Task: estimate the r²SCAN result for SnCuPd6 [P4/mmm, #123].
Answer: imaginary part of the interband dielectric function at 0.5 eV 92, imaginary part of the interband dielectric function at 0.75 eV 51, imaginary part of the interband dielectric function at 1 eV 30, imaginary part of the interband dielectric function at 1.25 eV 24, imaginary part of the interband dielectric function at 1.5 eV 22 and imaginary part of the interband dielectric function at 2 eV 21

Task: estimate the HSE result for the SnHfSrBaO6 (100) surface [F-43m, #216] (terminated by HfSnO4 over BaSrO2, from the bulk band edges).
Answer: surface ionization energy 6.37 eV

Task: estimate the r²SCAN result for Sn4Au2Na3 [C2/m, #12].
Answer: nearest-neighbour Au–Sn distance 2.73 Å, nearest-neighbour Na–Au distance 3.06 Å and nearest-neighbour Na–Sn distance 3.18 Å

Task: estimate the r²SCAN result for ErCu3O8Se2Cl [Pmmn, #59].
Answer: average phonon frequency of the Er atoms 118 cm-1, average phonon frequency of the Cu atoms 201 cm-1, average phonon frequency of the Se atoms 262 cm-1, average phonon frequency of the Cl atoms 93 cm-1 and average phonon frequency of the O atoms 454 cm-1

Task: estimate the r²SCAN result for the ordered Mg0.5Zn0.5SiP2 (110) surface [I-4, #82] (terminated by P over ZnSi, from the bulk band edges).
Answer: surface ionization energy 5.90 eV

Q: What does r²SCAN+rVV10 give for AuBaP [Cmcm, #63]?
A: The density of states at the Fermi level with spin-orbit coupling is 0.012 per eV per atom.

Q: What does r²SCAN + spin-orbit coupling give for Na2C6O4Br2·4H2O [P-1]?
A: The spin splitting ΔEVB is 0.00 meV, the valence-band spin-splitting strength αv is 0.00 eV Å, the conduction-band spin splitting is 0.00 meV and the conduction band spin splitting parameter αc is 0.00 eV Å.

Q: What does r²SCAN give for RhNiFe2 [Pmmm, #47]?
A: The site-resolved magnetic moment (Fe) is 3.25 Bohr magnetons, the site-resolved magnetic moment (Ni) is 0.91 Bohr magnetons and the site-resolved magnetic moment (Rh) is 0.88 Bohr magnetons.

Task: estimate the r²SCAN result for the (101) surface of ErPtAl [Pnma] (ending in ErPt over Er).
Answer: mean in-plane tensile surface stress 2.1 N/m

Q: What does r²SCAN+rVV10 give for Na3BiO(OH)4·2H2O [P-1, #2]?
A: The cell volume per atom is 9.5 Å^3/atom.
As measured, it has a volume of 10.13 Å³/atom (diffraction).

Task: estimate the r²SCAN+rVV10 result for InPSe2S2 [P1].
Answer: elastic constant C11 41.3 GPa, elastic constant C12 8.5 GPa, elastic constant C13 23.3 GPa, elastic constant C22 40.3 GPa, elastic constant C23 23.9 GPa and elastic constant C33 36.5 GPa

Task: estimate the HSE06 + spin-orbit coupling result for holes in cuprous oxide [Fd-3m, #227].
Answer: peak thermoelectric power factor per relaxation time at 300 K 10 ×10¹⁰ W/(m K² s), peak thermoelectric power factor per relaxation time at 600 K 31 ×10¹⁰ W/(m K² s) and peak thermoelectric power factor per relaxation time at 900 K 54 ×10¹⁰ W/(m K² s)